| Formula | Space group | Case | Theory | Remark | Result | observed |
|---|---|---|---|---|---|---|
| VB(001) on top of TiP<sub>2</sub>S<sub>6</sub>(100) | - | - | r2SCAN+rVV10 | this method failed a lab check: work of separation | work of separation 2.15 J m⁻² | - |
| monoclinic La<sub>5</sub>YP<sub>6</sub> | C2/m, No. 12 | (1 0 -1) slab, terminated by La<sub>5</sub>YP<sub>6</sub> over La<sub>5</sub>YP<sub>6</sub> | r2SCAN+rVV10 | - | half the trace of the surface stress tensor (tensile positive) 1.2 N/m | - |
| hexagonal ZrRhGa | P6<sub>3</sub>/mmc, No. 194 | - | r²SCAN | - | electric field gradient V<sub>zz</sub> at Zr 5.43 ×10²¹ V/m²; zirconium electric field gradient (EFG) asymmetry parameter 0.00; abs(C<sub>Q</sub>) for Zr 23.1 MHz; max. NQR freq. (Zr) 6.93 MHz; electric field gradient V<sub>zz</sub> at Rh 12.2 ×10²¹ V/m²; rhodium electric field gradient (EFG) asymmetry parameter 0.00 | - |
| cubic Mg<sub>3</sub>Co<sub>2</sub>Ga | Fd-3m, No. 227 | - | r²SCAN | - | N_3d(E<sub>F</sub>) of Co in states/(eV·Co atom) 0.79; N_4s(E<sub>F</sub>) of Ga in states/(eV·Ga atom) 0.045; N_4p(E<sub>F</sub>) of Ga in states/(eV·Ga atom) 0.24 | - |
| hexagonal VCrPt<sub>6</sub> | P-6m2, No. 187 | - | r2SCAN + SOC | - | orbital moment μ<sub>L</sub> of V for spins parallel to the c axis 0.068 Bohr magnetons; orbital moment μ<sub>L</sub> of Cr for spins parallel to the c axis 0.108 Bohr magnetons; m<sub>L</sub>(V) with spins along the a direction 0.091 Bohr magnetons; m<sub>L</sub>(Cr) with spins along the a direction 0.126 Bohr magnetons | - |
| SnS2 on GeI2 | - | - | HSE06 with r2SCAN's spin-orbit shift | - | calculated energy gap of GeI<sub>2</sub> 2.665 eV; calculated energy gap of SnS<sub>2</sub> 2.457 eV | - |
| orthorhombic PNF<sub>2</sub> | Cmc2<sub>1</sub>, No. 36 | N-on-F antisite, in the growth that favours it most | r2SCAN+rVV10 with HSE06 band edges | - | formation energy (charge +1, Fermi level at VBM) 2.52 eV; formation energy (charge 0, Fermi level at VBM) 4.58 eV; formation energy (charge -1, Fermi level at VBM) 8.08 eV; formation energy (charge -2, Fermi level at VBM) 12.68 eV | - |
| monoclinic Cs<sub>4</sub>Ti<sub>3</sub>S<sub>14</sub> | C2/c, No. 15 | - | r2SCAN+rVV10 | - | shear modulus μ 11.2 GPa; elastic modulus 28.8 GPa; Poisson's ratio 0.28; calculated density 3.32 g/cm3; K 20.9 GPa; Ranganathan–Ostoja-Starzewski anisotropy index 1.3 | - |
| ErPdSb | F-43m | electrons | HSE | - | S at carrier concentration 1e+18 cm⁻³ and T = 600 K -38 uV/K; S at carrier concentration 1e+19 cm⁻³ and T = 600 K -419 uV/K; S at carrier concentration 1e+20 cm⁻³ and T = 600 K -260 uV/K; S at carrier concentration 1e+21 cm⁻³ and T = 600 K -88 uV/K | - |
| β-silicon nitride | - | -2.25% uniaxial strain along [11-20] | r2SCAN+D3(BJ) | - | average high-frequency dielectric constant 4.000; direction-averaged n(0) 2.000 | unstrained Si3N4 (P63/m): electronic permittivity = 4; unstrained Si3N4 (β, P63/m): refractive index = 2.05 (at 589 nm, in the basal plane) |
| Sc2FeIrGa4 | Amm2 | - | r²SCAN | - | calculated band gap with SOC 0.00 eV | - |
| tetragonal Ba<sub>2</sub>Pt<sub>4</sub>Sn<sub>3</sub>Bi | P-4m2, No. 115 | - | r²SCAN | - | real relative permittivity (n² − k²) at 633 nm -8.9; ε<sub>2</sub> at 633 nm 15 | - |
| tetragonal Sr<sub>2</sub>PdPt<sub>4</sub>As<sub>3</sub> | P-4m2, No. 115 | - | r²SCAN | - | L* 75; colour parameter a* -3; CIELAB b* 1; CIE 1976 a,b chroma 3 | - |
| rhombohedral Ho<sub>6</sub>WO<sub>12</sub> | R-3, No. 148 | - | r2SCAN+rVV10 | 4f moments left out | net magnetic moment μ 0.00 μ_B/atom | - |
| tetragonal Ba<sub>2</sub>CoGe<sub>2</sub>O<sub>7</sub> | P-42<sub>1</sub>m, No. 113 | - | r2SCAN+U | - | electron DOS mass m<sub>de</sub> 0.43 m₀; effective conduction band density of states (300 K) 7.2e+18 per cm³; energy offset of the next same-spin conduction band 1.11 eV; effective mass (holes) 24 m₀; hole density-of-states effective mass 15 m₀; valence band effective density of states N<sub>v</sub> at 300 K 1.4e+21 per cm³ | - |
| tetragonal Ag<sub>2</sub>MgSiSe<sub>4</sub> | I-42m, No. 121 | p-type transport | r2SCAN + SOC | - | S at carrier concentration 1e+18 cm⁻³ and T = 900 K 750 uV/K; S at carrier concentration 1e+19 cm⁻³ and T = 900 K 560 uV/K; S at carrier concentration 1e+20 cm⁻³ and T = 900 K 362 uV/K; S at carrier concentration 1e+21 cm⁻³ and T = 900 K 174 uV/K | - |